Simulation summary

At the optB88-vdW level, BFCl$_{2}$ [No. 63] (at 3 GPa) shows a computed lowest direct band-gap energy E$_{dir}$ of 4.564 eV.
At the r²SCAN+rVV10 level, kesterite Cu2ZnSnSe4 [I-4] (at 6 GPa) shows a computed lowest direct band-gap energy E$_{dir}$ of 0.283 eV. When Cu2ZnSnSe4 (kesterite, I-4) at ambient pressure is measured, the band gap is 1.05 eV (direct, at zone centre, diffuse reflectance and transmission).
According to DD-r²SCANH, CsUO$_{3}$Br [No. 11] (+2% uniaxial strain along [010]) has a computed lowest direct band-gap energy E$_{dir}$ of 4.923 eV.
According to HSE06 hybrid DFT, scheelite-type CaMoO4 [I41/a] (+1% uniaxial strain along [001]) has a computed lowest direct band-gap energy E$_{dir}$ of 4.893 eV. When unstrained CaMoO4 (tetragonal scheelite, I41/a) is measured, the band gap is 3.79 eV (powder, UV-vis diffuse reflectance).
At the HSE06 hybrid DFT level, tetragonal barium tungstate (+6.75% shear strain between [001] and [110]) shows a computed lowest direct band-gap energy E$_{dir}$ of 6.366 eV, a strain-induced change in total energy of 6.467 meV/atom and a shear stress of 1.813 GPa.
According to r2SCAN meta-GGA, ScNbO4 [P-4m2] (on the lattice of YNbO4) has a computed lowest direct band-gap energy E$_{dir}$ of 2.404 eV. When unstrained ScNbO4 (monoclinic wolframite-type, P2/c) is measured, the band gap is 4.8 eV (powder, UV-vis diffuse reflectance).
According to HLE16, C$_{4}$HN$_{5}$ [No. 14] (at 6 GPa) has a computed lowest direct band-gap energy E$_{dir}$ of 4.001 eV.
According to DFT (PBEsol), Cs2LiTlCl6 [Fm-3m] (+0.5% biaxial strain in the (001) plane) has a computed lowest direct band-gap energy E$_{dir}$ of 1.591 eV.
At the r2SCAN meta-GGA level, KScO$_{2}$ [No. 129] shows a computed lowest direct band-gap energy E$_{dir}$ of 4.260 eV.
According to r²SCAN+D3(BJ), Ga3Al3TeSe2S3 [P31m] (-1% biaxial strain in the (0001) plane) has a computed lowest direct band-gap energy E$_{dir}$ of 1.998 eV.
At the HSE06+D3 level, CS$_{14}$ [No. 166] shows a computed lowest direct band-gap energy E$_{dir}$ of 3.776 eV and a reciprocal of the direction-averaged inverse hole effective mass of 2.894 m0.
At the HSE06 hybrid DFT level, Ca$_{4}$Zn$_{2}$N$_{2}$AsP [No. 6] (on the lattice of Sr4Zn2N2AsP) shows a computed lowest direct band-gap energy E$_{dir}$ of 1.279 eV.
At the PBEsol+D3(BJ) level, anti-Ruddlesden-Popper Ca$_{4}$P$_{2}$O shows a computed lowest direct band-gap energy E$_{dir}$ of 1.359 eV.
At the HSE06 hybrid DFT level, RuSbAs [No. 31] shows a computed lowest direct band-gap energy E$_{dir}$ of 1.256 eV, a Voigt–Reuss–Hill shear modulus of 107.9 GPa, a Young's modulus (Voigt–Reuss–Hill average) of 261.9 GPa, a VRH Poisson's ratio of 0.213, a polycrystalline longitudinal sound velocity of 5.803 km s⁻¹ and an isotropic aggregate V$_{S}$ of 3.502 km s⁻¹.
According to DFT-LDA, SrMg$_{2}$P$_{2}$ [No. 164] has a computed lowest direct band-gap energy E$_{dir}$ of 2.139 eV.
According to sX-LDA, MgZrN$_{2}$ [No. 166] has a computed lowest direct band-gap energy E$_{dir}$ of 2.901 eV.
At the HSE06 hybrid DFT level, a (010)-oriented surface of CdHgZn$_{2}$Te$_{4}$ [No. 8] (11.1 Å film) shows a computed lowest direct band-gap energy E$_{dir}$ of 2.017 eV.
At the HSE06 hybrid DFT level, SrZnF4 [I41/a] (+1% biaxial strain in the (100) plane) shows a computed lowest direct band-gap energy E$_{dir}$ of 7.546 eV and a median energy of optical transitions of 16.20 eV.
At the SCAN0 level, Ag$_{2}$SnS$_{2}$Te [No. 36] (+1.5% uniaxial strain along [100], other dimensions held) shows a computed lowest direct band-gap energy E$_{dir}$ of 1.981 eV.
At the HSE06+D3(BJ) level, CHN [I4mm] shows a computed lowest direct band-gap energy E$_{dir}$ of 8.562 eV.
At the optB88-vdW level, Mg$_{5}$HgO$_{6}$ [No. 10] shows a computed lowest direct band-gap energy E$_{dir}$ of 1.713 eV.
According to HSE06 hybrid DFT, red lead (Pb$_{3}$O$_{4}$) (-2% biaxial strain in the (100) plane) has a computed lowest direct band-gap energy E$_{dir}$ of 2.190 eV.
According to r²SCAN+rVV10, Sn$_{3}$PtSSe$_{7}$ [No. 8] has a computed lowest direct band-gap energy E$_{dir}$ of 0.782 eV.
At the HSE06+D3 level, AuCN (aurous cyanide) [No. 160] shows a computed lowest direct band-gap energy E$_{dir}$ of 4.578 eV.